crystal & space group & case & experiment & functional & remark & result \\
\hline
La$_{2}$Ni$_{4}$Al$_{5}$ & Fmmm & - & - & r2SCAN & - & elastic constant (C11) 177 GPa; elastic constant (C12) 60.9 GPa; elastic constant (C13) 80.4 GPa; elastic constant (C22) 144 GPa; elastic constant (C23) 76.7 GPa; elastic constant (C33) 149 GPa \\
Ta$_{3}$S$_{2}$(010) deposited on Ti(0001) & - & - & - & r2SCAN+rVV10 & - & work of separation 2.63 J/m²; shortest distance across 2.32 Å; contact potential 0.30 eV \\
NiAs-type barium oxide & P6$_{3}$/mmc & biaxially strained by -3% in the (11$\bar{2}$0) plane, cell otherwise fixed & - & HSE06 & - & mean distance to the nearest neighbour 2.658 Å; shortest distance from O to its first shell of neighbours 2.658 Å; longest distance from O to its first shell of neighbours 2.692 Å \\
Mg$_{5}$Se$_{4}$S & Immm & Li incorporated on the Mg sublattice (LiMg), 2a position (0, 0, 0), optimal growth conditions for forming this defect & - & r2SCAN with HSE06 band edges & further charges may be stable & formation energy with Fermi level at valence band top (charge +1) 1.91 eV; formation energy with Fermi level at valence band top (charge 0) 0.95 eV; formation energy with Fermi level at valence band top (charge -1) 0.99 eV \\
A-site-ordered perovskite Cu$_{3}$Fe$_{4}$O$_{12}$Tm & Im$\bar{3}$ & - & - & r2SCAN+U & - & formation energy -1.6 eV per atom \\
Zn$_{3}$Se$_{2}$Te & Imm2 & biaxial ε$_{∥}$ = +3%, (001) plane & - & PBEsol & doubtful & mean electronic relative permittivity 8.238; long-wavelength refractive index (mean over directions) 2.870 \\
Ag$_{8}$Cr$_{3}$O$_{12}$I$_{2}$ & P6$_{3}$/m & - & - & r2SCAN & - & field gradient Vzz (Cr) 1.45 ×10²¹ V/m²; field gradient's asymmetry (Cr) 0.21; quadrupole coupling size (Cr) 5.24 MHz; highest NQR line (Cr) 2.64 MHz; field gradient Vzz (I) -13.4 ×10²¹ V/m²; field gradient's asymmetry (I) 0.00 \\
Ba$_{2}$InBi$_{2}$ & P4/mbm & - & - & r2SCAN+rVV10 & - & shear modulus 14.9 GPa; Young's modulus 38.7 GPa; Poisson ratio 0.30; density 7.01 g/cm³; hydrostatic bulk modulus 31.7 GPa; universal anisotropy index 1.0 \\
PtBi–GaN(10$\bar{1}$0) interface & - & - & - & r2SCAN with HSE06 band edges & this method failed its lab check & electron barrier 1.36 eV; hole barrier 1.79 eV \\
Sr$_{2}$LaNbO$_{6}$ & P2$_{1}$/c & conduction electrons & - & r2SCAN with spin–orbit coupling & - & Seebeck coefficient at 900 K (doping 1e+18 per cm³) -751 μV/K; Seebeck coefficient at 900 K (doping 1e+19 per cm³) -553 μV/K; Seebeck coefficient at 900 K (doping 1e+20 per cm³) -359 μV/K; Seebeck coefficient at 900 K (doping 1e+21 per cm³) -180 μV/K \\
Y$_{2}$CuAu$_{4}$Al$_{3}$ & P$\bar{4}$m2 & - & - & r2SCAN & - & nearest neighbours (Au–Al) 2.44 Å; nearest neighbours (Cu–Au) 2.56 Å; nearest neighbours (Y–Au) 3.24 Å \\
Ba$_{2}$YS$_{3}$ & C2/m & temperature: 600 K & - & r2SCAN+rVV10 & metallic, and in good metals electrons carry most of the heat; the lattice part leaves out scattering by electrons, so may be too high & lattice thermal conductivity 2.9 W/(m K); isotopically pure lattice thermal conductivity 2.9 W/(m K); lattice thermal conductivity in 100 nm grains 2.0 W/(m K); lattice thermal diffusivity 2.0 mm²/s; isochoric heat capacity 1.47 MJ/(m³ K); heat capacity weighted anharmonic linewidth percent of frequency 2.8 \\
TmWO$_{4}$Cl & P$\bar{1}$ & - & - & r2SCAN & - & static dielectric constant 8 \\
Ag$_{3}$Br$_{2}$Cl$_{3}$ & Cm & - & - & r2SCAN+rVV10 & - & mean Bader basin volume (Ag) 18.2 Å³; mean Bader basin volume (Br) 31.9 Å³; mean Bader basin volume (Cl) 27.4 Å³ \\
Ga$_{5}$P$_{2}$As$_{3}$ & Imm2 & - & GaAs0.6P0.4 (alloy, F-43m): band gap 1.91 eV (300 K) & AM05 & - & calculated smallest direct gap 0.955 eV \\
CrRh$_{2}$Cu & P4/mmm & - & - & r2SCAN & - & formation energy -0.1 eV per atom \\
hexagonal Si$_{3}$N$_{4}$(10$\bar{1}$0) deposited on Ge$_{2}$Sb$_{2}$Te$_{5}$(0001) & - & - & - & r2SCAN+rVV10 & - & work of separation 0.83 J/m²; shortest distance across 2.10 Å; interface dipole 1.85 eV \\
Ba3Au4Ga4 & Immm & - & - & r2SCAN & - & bulk modulus 55 GPa \\
CsNa$_{2}$MoF$_{6}$ & P2$_{1}$/c & - & - & r2SCAN+U & - & formation energy -2.9 eV per atom \\
Mn$_{2}$NiGe & P4/mmm & neutral Mn-on-Ni antisite defect (MnNi), 32 atoms/cell & - & r2SCAN & - & mean outward shift of the defect site's first shell of neighbours 0.030 Å; largest shift of a host atom 0.071 Å \\
LaAgO$_{3}$ & Pbcm & - & - & r2SCAN & - & rms displacement along one axis at 0 K (Ag) 0.034 Å; rms displacement along one axis at 0 K (La) 0.033 Å; rms displacement along one axis at 0 K (O) 0.058 Å \\
C$_{18}$H$_{15}$BrF$_{3}$NO & P1 & - & - & r2SCAN+rVV10 & - & distance to the next valence band 0.49 eV \\
V$_{2}$MoSi$_{6}$ & C222 & - & - & r2SCAN & - & resistivity times mean free path along worst axis 48.7 ×10⁻¹⁶ Ω m² \\
C8H8O14P2Sn4 & P21/c & - & - & r2SCAN+rVV10 & - & electron mass (at 25° from a) 17 m_e \\
CrTiS$_{4}$ & P2/m & - & - & r2SCAN+rVV10 & - & magnetisation 0.23 T; spin polarisation at Fermi level 65 % \\
cobalt pyrophosphate & P$\bar{1}$ & - & - & r2SCAN+U & - & distance to the next valence band of its spin 0.00 eV \\
Co2Ni & I41/amd & - & - & r2SCAN & - & wavelength (dip in reflectance) 520 nm; reflectance (dip in reflectance) 59 % \\
Y$_{2}$RhAs & Amm2 & - & - & r2SCAN & - & resistivity times mean free path along worst axis 371 ×10⁻¹⁶ Ω m² \\
Ca$_{3}$C$_{3}$Se & P1 & - & - & r2SCAN & - & shear modulus 23.3 GPa; Young's modulus 61.6 GPa; Poisson ratio 0.32; density 3.07 g/cm³; hydrostatic bulk modulus 49.9 GPa; universal anisotropy index 12 \\
Sc3Si5 on Si(110), with segregated Zn & - & - & - & r2SCAN & - & interface energy 0.85 J/m² \\
L12-ordered CoPt$_{3}$ & - & - & C44 102 GPa (L12 ordered (Cu3Au type), single crystal, 300 K, inelastic neutron scattering), ordered moment 1.64 μB (for Co, polarized neutron diffraction) & r2SCAN & - & elastic constant C12 195.3 GPa; elastic constant C44 119.4 GPa; largest spin moment on one atom 2.259 μB; Poisson's ratio (Hill average) 0.323; longitudinal speed of sound in a polycrystal 4.505 km/s; transverse speed of sound in a polycrystal 2.304 km/s \\
CaLa2Cu4Si4 & Immm & - & - & r2SCAN & - & bulk modulus 92 GPa \\